{"formula": "Cs2Ni3Se4", "sg": "Fmmm", "xc": "r²SCAN+rVV10", "G [GPa]": 13.9, "E-modulus [GPa]": 35.8, "Poisson's ratio ν": 0.29, "volumetric mass density [g/cc]": 5.38, "K [GPa]": 23.7, "A_U": 1.4}
{"formula": "La2AuIn", "sg": "P4/mmm", "xc": "r2SCAN meta-GGA", "G [GPa]": 20.7, "E-modulus [GPa]": 55.5, "Poisson's ratio ν": 0.34, "volumetric mass density [g/cc]": 8.48, "K [GPa]": 59.3, "A_U": 0.43}
{"formula": "La3CoIn3Ge2", "sg": "P-62m", "xc": "r2SCAN meta-GGA", "G [GPa]": 44.7, "E-modulus [GPa]": 110, "Poisson's ratio ν": 0.23, "volumetric mass density [g/cc]": 7.30, "K [GPa]": 68.8, "A_U": 0.35}
{"formula": "RbCrUO6", "sg": "P21/c", "xc": "r²SCAN+U", "G [GPa]": 20.9, "E-modulus [GPa]": 53.4, "Poisson's ratio ν": 0.28, "volumetric mass density [g/cc]": 5.33, "K [GPa]": 32.1, "A_U": 2.4}
{"formula": "Sr12Mn6O23", "sg": "P-1", "xc": "r²SCAN+U", "G [GPa]": 76.5, "E-modulus [GPa]": 191, "Poisson's ratio ν": 0.25, "volumetric mass density [g/cc]": 5.34, "K [GPa]": 126, "A_U": 0.04}
{"formula": "CrAsSe", "sg": "Pca21", "xc": "r2SCAN meta-GGA", "G [GPa]": 60.7, "E-modulus [GPa]": 149, "Poisson's ratio ν": 0.22, "volumetric mass density [g/cc]": 5.96, "K [GPa]": 89.6, "A_U": 0.13}
{"formula": "La2Rh4GaSb3", "sg": "P-4m2", "xc": "r2SCAN meta-GGA", "G [GPa]": 36.7, "E-modulus [GPa]": 100, "Poisson's ratio ν": 0.37, "volumetric mass density [g/cc]": 8.90, "K [GPa]": 124, "A_U": 0.81}
{"formula": "NiGe2", "sg": "Cmce", "xc": "r2SCAN meta-GGA", "G [GPa]": 50.5, "E-modulus [GPa]": 133, "Poisson's ratio ν": 0.32, "volumetric mass density [g/cc]": 7.62, "K [GPa]": 124, "A_U": 0.80}
{"formula": "CeRuSn", "sg": "C2/m", "xc": "r2SCAN meta-GGA", "G [GPa]": 43, "E-modulus [GPa]": 111}
{"formula": "C16H16Cl2O2Sn", "sg": "Cc", "xc": "r²SCAN+rVV10", "G [GPa]": 3.7, "E-modulus [GPa]": 10.1, "Poisson's ratio ν": 0.36, "volumetric mass density [g/cc]": 1.75, "K [GPa]": 11.7, "A_U": 1.1}
{"formula": "FePd4", "sg": "I4/m", "xc": "r2SCAN meta-GGA", "G [GPa]": 54.3, "E-modulus [GPa]": 148, "Poisson's ratio ν": 0.37, "volumetric mass density [g/cc]": 11, "K [GPa]": 184, "A_U": 1.7}
{"formula": "Ni6Ga8Si", "sg": "R-3", "xc": "r2SCAN meta-GGA", "G [GPa]": 80.6, "E-modulus [GPa]": 205, "Poisson's ratio ν": 0.27, "volumetric mass density [g/cc]": 7.75, "K [GPa]": 148, "A_U": 0.14}
{"formula": "La2Co3", "sg": "Cmce", "xc": "r2SCAN meta-GGA", "G [GPa]": 14.4, "E-modulus [GPa]": 40.2, "Poisson's ratio ν": 0.39, "volumetric mass density [g/cc]": 7.56, "K [GPa]": 63.2, "A_U": 9.7}
{"formula": "Ir2S3", "sg": "Pbcn", "xc": "r2SCAN meta-GGA", "G [GPa]": 107, "E-modulus [GPa]": 270, "Poisson's ratio ν": 0.26, "volumetric mass density [g/cc]": 10.1, "K [GPa]": 191, "A_U": 0.19, "experiment": "density 10.2 g/cm³"}
{"formula": "Cu2Ta3NbO11", "sg": "Cc", "xc": "r²SCAN+U", "G [GPa]": 56, "E-modulus [GPa]": 154}
{"formula": "BaCuO2", "sg": "R-3m", "xc": "r2SCAN meta-GGA", "G [GPa]": 11.2, "E-modulus [GPa]": 31.4, "Poisson's ratio ν": 0.40, "volumetric mass density [g/cc]": 4.40, "K [GPa]": 50.1, "A_U": 2.7, "experiment": "BaCuO2 (Im-3m): bulk modulus 114 GPa"}
{"formula": "NiCoGaO4", "sg": "P4122", "xc": "r²SCAN+U", "G [GPa]": 93.8, "E-modulus [GPa]": 245, "Poisson's ratio ν": 0.31, "volumetric mass density [g/cc]": 6.17, "K [GPa]": 209, "A_U": 0.23}
{"formula": "Ca2Ag3InSn4", "sg": "P-4m2", "xc": "r2SCAN meta-GGA", "G [GPa]": 22.3, "E-modulus [GPa]": 59.4, "Poisson's ratio ν": 0.33, "volumetric mass density [g/cc]": 6.58, "K [GPa]": 58.2, "A_U": 0.38}
{"formula": "TiTa8W2", "sg": "C2/m", "xc": "r2SCAN meta-GGA", "G [GPa]": 73.3, "E-modulus [GPa]": 197, "Poisson's ratio ν": 0.34, "volumetric mass density [g/cc]": 16.1, "K [GPa]": 206, "A_U": 0.07}
{"formula": "AgMnSe2", "sg": "R3m", "xc": "r2SCAN meta-GGA", "G [GPa]": 12.1, "E-modulus [GPa]": 34.0, "Poisson's ratio ν": 0.41, "volumetric mass density [g/cc]": 6.10, "K [GPa]": 60.6, "A_U": 6.4}
{"formula": "BaAgAu2Zn2", "sg": "P-3m1", "xc": "r2SCAN meta-GGA", "G [GPa]": 24.9, "E-modulus [GPa]": 66.4, "Poisson's ratio ν": 0.33, "volumetric mass density [g/cc]": 9.65, "K [GPa]": 64.6, "A_U": 0.17}
{"formula": "La2MgC4", "sg": "P4/mbm", "xc": "r2SCAN meta-GGA", "G [GPa]": 57, "E-modulus [GPa]": 144}
{"formula": "HfRhCu4", "sg": "F-43m", "xc": "r2SCAN meta-GGA", "G [GPa]": 68.3, "E-modulus [GPa]": 183, "Poisson's ratio ν": 0.34, "volumetric mass density [g/cc]": 11.3, "K [GPa]": 186, "A_U": 0.07}
{"formula": "Ba2CuGe2O7", "sg": "P-421m", "xc": "r²SCAN+U", "G [GPa]": 35, "E-modulus [GPa]": 93}
{"formula": "Sc6GaAs2S3", "sg": "C2/m", "xc": "r2SCAN meta-GGA", "G [GPa]": 58.5, "E-modulus [GPa]": 144, "Poisson's ratio ν": 0.23, "volumetric mass density [g/cc]": 4.21, "K [GPa]": 90.8, "A_U": 0.53}
{"formula": "Zn3BeSe4", "sg": "P-43m", "xc": "r2SCAN meta-GGA", "G [GPa]": 35, "E-modulus [GPa]": 89}
{"formula": "Sr2Mo2N5", "sg": "Pmm2", "xc": "r2SCAN meta-GGA", "G [GPa]": 45.6, "E-modulus [GPa]": 118, "Poisson's ratio ν": 0.30, "volumetric mass density [g/cc]": 5.24, "K [GPa]": 88.1, "A_U": 1.1}
{"formula": "La3YSe6", "sg": "Ia-3", "xc": "r2SCAN meta-GGA", "G [GPa]": 18, "E-modulus [GPa]": 49}
{"formula": "open-framework Si (Si24)", "sg": "Cmcm", "xc": "r2SCAN meta-GGA", "G [GPa]": 52.3, "E-modulus [GPa]": 130, "Poisson's ratio ν": 0.24, "volumetric mass density [g/cc]": 2.15, "K [GPa]": 83.7, "A_U": 0.37, "experiment": "density 2.163 g/cm³ (Si24), bulk modulus 91 GPa (powder, synchrotron X-ray diffraction in a diamond anvil cell); Si (Fd-3m): shear modulus 64 GPa (300 K), Young's modulus 162 GPa, Poisson's ratio 0.23 (substrate, approximate)"}
{"formula": "PdGa3", "sg": "Cmcm", "xc": "r2SCAN meta-GGA", "G [GPa]": 31.7, "E-modulus [GPa]": 86.0, "Poisson's ratio ν": 0.36, "volumetric mass density [g/cc]": 7.88, "K [GPa]": 97.7, "A_U": 3.0}
{"formula": "AgGa(SO4)2", "sg": "C2/m", "xc": "r2SCAN meta-GGA", "G [GPa]": 27.9, "E-modulus [GPa]": 71.6, "Poisson's ratio ν": 0.28, "volumetric mass density [g/cc]": 4.15, "K [GPa]": 38.4, "A_U": 3.1}
{"formula": "C14H12O2Se", "sg": "C2/c", "xc": "r²SCAN+rVV10", "G [GPa]": 5.0, "E-modulus [GPa]": 13.3, "Poisson's ratio ν": 0.34, "volumetric mass density [g/cc]": 1.72, "K [GPa]": 13.4, "A_U": 2.6}